Simulation summary

Formula & Symmetry & System & lab value & Theory & Remark & Result \\
\hline
NiZn2Te3 & Imm2 & - & - & MACE-MPA-0 (machine-learned potential) & - & lowest optical-branch frequency at the BZ center (negative for an imaginary mode) 52.01 1/cm \\
vacancy-ordered double perovskite cesium hexachloroplatinate & - & - & - & DFT-PBEsol & - & lowest optical-branch frequency at the BZ center (negative for an imaginary mode) 49.17 1/cm; isotropic average of the lattice thermal conductivity tensor at 300 K 0.487 W/mK; mean κ$_{lat}$ of the monoisotopic crystal at T = 300 K 0.483 W/mK \\
Cu3Au-type Cu$_{3}$Pt & - & uniaxial strain ε = -1.2% along [001] & - & DFT-r2SCAN & - & lowest optical-branch frequency at the BZ center (negative for an imaginary mode) 137.5 1/cm \\
IrHg2 & P4/mmm & - & - & DFT (LDA) & - & lowest optical-branch frequency at the BZ center (negative for an imaginary mode) 70.31 1/cm \\
carbon & Fd$\bar{3}$m, #227 & +1.6% strain along the [001] axis, no transverse cell relaxation & - & MEAM (force field) & - & lowest optical-branch frequency at the BZ center (negative for an imaginary mode) 692.1 1/cm \\
half-Heusler SnPdHf & - & - & - & DFT-PBEsol & - & lowest optical-branch frequency at the BZ center (negative for an imaginary mode) 153.0 1/cm; isotropic average of the lattice thermal conductivity tensor at 300 K 15.54 W/mK; mean κ$_{lat}$ of the monoisotopic crystal at T = 300 K 16.10 W/mK \\
zinc-blende GaAs & F-43m & -1.2% uniaxial strain along [110] & - & DFT (LDA) & - & lowest optical-branch frequency at the BZ center (negative for an imaginary mode) 272.5 1/cm \\
marcasite FeS2 & Pnnm & +1.5% uniaxial strain along [001] & unstrained FeS2 (Pa-3): thermal conductivity = 47.8 W/(m K) (single crystal, 295 K) & DFT-PBEsol & - & lowest optical-branch frequency at the BZ center (negative for an imaginary mode) 207.9 1/cm; isotropic average of the lattice thermal conductivity tensor at 300 K 62.68 W/mK; mean κ$_{lat}$ of the monoisotopic crystal at T = 300 K 68.00 W/mK \\
TaTiSi$_{2}$ & R$\bar{3}$m, #166 & - & - & DFT-r2SCAN & - & lowest optical-branch frequency at the BZ center (negative for an imaginary mode) 164.9 1/cm \\
CaMg2 & P63/mmc & - & - & DFT-PBEsol & - & lowest optical-branch frequency at the BZ center (negative for an imaginary mode) 92.61 1/cm \\
lithium oxide & Fm$\bar{3}$m, #225 & +1% isotropic strain within the (111) plane & - & LAK & doubtful & lowest optical-branch frequency at the BZ center (negative for an imaginary mode) 389.4 1/cm \\
MoVN$_{2}$ & Imm2, #44 & - & - & DFT-PBEsol & - & lowest optical-branch frequency at the BZ center (negative for an imaginary mode) 273.0 1/cm; EPC constant λ 0.355; electron mean free path at 300 K 7.804 nm \\
ordered Ge$_{0.875}$Si$_{0.125}$ & P3m1, #156 & +3% isotropic strain within the (0001) plane & - & PET-MAD-S 1.6 (machine-learned potential) & - & lowest optical-branch frequency at the BZ center (negative for an imaginary mode) 50.72 1/cm \\
fluorite-type mercuric fluoride & - & under 3 GPa & - & DFT-PBEsol & - & lowest optical-branch frequency at the BZ center (negative for an imaginary mode) 210.8 1/cm \\
Sr2PdO3 & Immm & - & - & DFT-PBEsol & - & lowest optical-branch frequency at the BZ center (negative for an imaginary mode) -136.1 1/cm \\
AlRu$_{2}$Ni & F$\bar{4}$3m, #216 & - & - & DFT-r2SCAN & - & lowest optical-branch frequency at the BZ center (negative for an imaginary mode) 116.2 1/cm \\
L12 Ru$_{3}$Nb & - & - & - & optB88-vdW & - & lowest optical-branch frequency at the BZ center (negative for an imaginary mode) 129.7 1/cm \\
otavite (cadmium carbonate) & - & under 12 GPa & - & DFT-PBEsol & - & lowest optical-branch frequency at the BZ center (negative for an imaginary mode) -37.86 1/cm \\
ordered Sc$_{0.5}$Al$_{0.5}$BN$_{2}$ & P$\bar{4}$2m, #111 & - & - & DFT-PBEsol & - & lowest optical-branch frequency at the BZ center (negative for an imaginary mode) 249.8 1/cm; ⟨ε$_{∞}$⟩ 6.478 \\
ordered Si$_{0.25}$Ge$_{1.75}$Mo & Pm, #6 & - & - & PET-OMAD-S (machine-learned potential) & - & lowest optical-branch frequency at the BZ center (negative for an imaginary mode) 109.4 1/cm \\
half-Heusler hafnium nickel tin & F$\bar{4}$3m, #216 & - & thermal conductivity = 7 W/(m K) (half-Heusler, MgAgAs type, 298 K) & PET-MAD-S 1.6 (machine-learned potential) & - & lowest optical-branch frequency at the BZ center (negative for an imaginary mode) 169.9 1/cm; isotropic average of the lattice thermal conductivity tensor at 300 K 17.80 W/mK; mean κ$_{lat}$ of the monoisotopic crystal at T = 300 K 18.32 W/mK \\
RuIrGeV & P4mm, #99 & - & - & MACE-MPA-0 (machine-learned potential) & - & lowest optical-branch frequency at the BZ center (negative for an imaginary mode) 48.97 1/cm \\
MgZnSSe & R3m & on the lattice of CdZnSSe & - & DFT-PBE & doubtful & lowest optical-branch frequency at the BZ center (negative for an imaginary mode) 71.47 1/cm \\
tetragonal barium peroxide & - & - & - & DFT-PBEsol & - & lowest optical-branch frequency at the BZ center (negative for an imaginary mode) 162.8 1/cm \\